| Crystal | Symmetry | Theory | Result | experiment |
|---|---|---|---|---|
| Pb2Mn2CrO9 | #2 | HSE06 hybrid DFT | max abs(m) in Mn atomic spheres 2.61 μB | - |
| RbNa2(CO3)2 | #12 | HSE06 hybrid DFT | max abs(m) in O atomic spheres 0.11 μB | - |
| Tl2CuCdCl6 | #87 | HSE06 hybrid DFT | max abs(m) in Cu atomic spheres 0.66 μB | - |
| cobalt(III) phosphate | #29 | HSE06 hybrid DFT | max abs(m) in Co atomic spheres 2.98 μB; max abs(m) in O atomic spheres 0.14 μB | CoPO4 (Pnma): ordered moment = 3.1 μB (for Co, neutron powder diffraction) |
| Ni2Te2BrCl | #25 | HSE06 hybrid DFT | max abs(m) in Ni atomic spheres 1.22 μB | - |
| Mn3Cr(PO4)6 | #146 | HSE06 hybrid DFT | max abs(m) in Mn atomic spheres 2.61 μB; max abs(m) in Cr atomic spheres 0.62 μB | - |
| NbMo2Te6 | #12 | HSE06 hybrid DFT | max abs(m) in Mo atomic spheres 0.79 μB | - |
| SrNbV2O8 | P-3m1 | HSE06 hybrid DFT | max abs(m) in V atomic spheres 0.24 μB; max abs(m) in Nb atomic spheres 0.23 μB | - |
| Rb4Fe2O5 | #15 | HSE06 hybrid DFT | max abs(m) in Fe atomic spheres 3.64 μB; max abs(m) in O atomic spheres 0.25 μB | - |
| CsOsF8 | #129 | HSE06 hybrid DFT | max abs(m) in Os atomic spheres 0.51 μB | - |
| Sr6Os2ON6 | #148 | HSE06 hybrid DFT | max abs(m) in Os atomic spheres 0.55 μB; max abs(m) in N atomic spheres 0.15 μB | - |
| FeV3O8 | #5 | HSE06 hybrid DFT | max abs(m) in Fe atomic spheres 3.82 μB; max abs(m) in V atomic spheres 1.29 μB; max abs(m) in O atomic spheres 0.10 μB | - |
| CaFe2(P2O7)2 | #2 | HSE06 hybrid DFT | max abs(m) in Fe atomic spheres 4.08 μB | - |
| Ra2MnNbO6 | #139 | HSE06 hybrid DFT | max abs(m) in Mn atomic spheres 3.35 μB | - |
| Mn2OF3 | #63 | HSE06 hybrid DFT | max abs(m) in Mn atomic spheres 4.09 μB | - |
| RbAgYCl6 | C2 | HSE06 hybrid DFT | max abs(m) in Ag atomic spheres 0.43 μB; max abs(m) in Cl atomic spheres 0.13 μB | - |